Computed values

hybrid DFT (HSE06) run on La1 Na1 O8 S2 (P-1) finished: calculated VBM–CBM gap = 7.62 eV
hybrid DFT (HSE06) run on SbAsP2 (Cm) finished: calculated VBM–CBM gap = 0.41 eV
DFT (PBEsol) run on purple plague (AuAl2) (Fm-3m), -1% uniaxial strain along [110] finished: calculated VBM–CBM gap = 0.00 eV; vs measured: unstrained AuAl2 (Fm-3m): band gap 0 eV (a metal, no gap)
HISS run on LaPtIn3 intermetallic (I4mm), +1% biaxial strain in the (001) plane finished: calculated VBM–CBM gap = 0.00 eV
rev-vdW-DF2 run on H2 O3 Pb2 (P-3m1) finished: calculated VBM–CBM gap = 0.66 eV
hybrid DFT (HSE06) run on Mo2NCl7 (P-1) finished: calculated VBM–CBM gap = 1.45 eV
hybrid DFT (HSE06) run on γ-Si3N4 (Fd-3m), -1.5% biaxial strain in the (111) plane finished: calculated VBM–CBM gap = 4.77 eV; vs measured: unstrained Si3N4 (c (cubic), Fd-3m): band gap 4.8 eV
GW (G0W0 from HSE06) run on 3R β-CuCNS finished: calculated VBM–CBM gap = 3.73 eV; vs measured: band gap 3.6 eV (beta, hexagonal (rhombohedral), powder, UV-visible absorption)
HSE03 run on Ta2Fe3Co intermetallic (P63/mmc), (10-10) slab, 8.1 Å film finished: calculated VBM–CBM gap = 0.00 eV
hybrid DFT (HSE06) run on zinc tungsten oxide ZnW6O12 (R-3) finished: calculated VBM–CBM gap = 2.09 eV
GW (G0W0 from r2SCAN) run on Ba2Mn2As2O (C2/m) finished: calculated VBM–CBM gap = 1.59 eV
HSE06+D3(BJ) run on Se1 Te5 Ti3 (R3) finished: calculated VBM–CBM gap = 0.00 eV
hybrid DFT (HSE06) run on BeN6O14 (Fdd2) finished: calculated VBM–CBM gap = 3.17 eV
DFT (r2SCAN) run on TiPt2Zn2 (Cmmm) finished: calculated VBM–CBM gap = 0.00 eV
hybrid DFT (HSE06) run on holmium copper germanide HoCuGe (P63/mmc) (remark: 4f levels left out) finished: calculated VBM–CBM gap = 0.00 eV
DD-r2SCANH with spin-orbit coupling run on silver zinc indium sulfide AgZn2InS4 (I-42m) finished: calculated VBM–CBM gap = 2.58 eV; vs measured: Ag0.5In0.5ZnS2 (alloy): optical gap 1.95 eV (solid solution of ZnS and AgInS2)
HSE06+D3(BJ) run on C26H12Se8 (P-1), on the lattice of C26H12S8 finished: calculated VBM–CBM gap = 1.87 eV
hybrid DFT (HSE06) run on Na2Ca3NpO6 (C2/m) finished: calculated VBM–CBM gap = 3.73 eV
hybrid DFT (HSE06) run on MgMoN2 (P63/mmc) finished: calculated VBM–CBM gap = 1.26 eV
DFT (r2SCAN) run on Sr2Pd3ZnAl4 intermetallic (P-4m2) finished: calculated VBM–CBM gap = 0.00 eV
DFT (r2SCAN) run on Ba2 C1 Cl2 N2 (C2/m) finished: calculated VBM–CBM gap = 4.41 eV
DFT (PBEsol) run on barium copper bismuth sulfide BaCuBiS3 (P21/m), +1.5% uniaxial strain along [010] finished: calculated VBM–CBM gap = 0.85 eV
hybrid DFT (HSE06) run on GaSbP (62.2% P) (F-43m), randomly mixed alloy finished: calculated VBM–CBM gap = 1.54 eV
HSE06+D3 run on Pt1 S6 Sb1 V1 (P2/m) finished: calculated VBM–CBM gap = 1.20 eV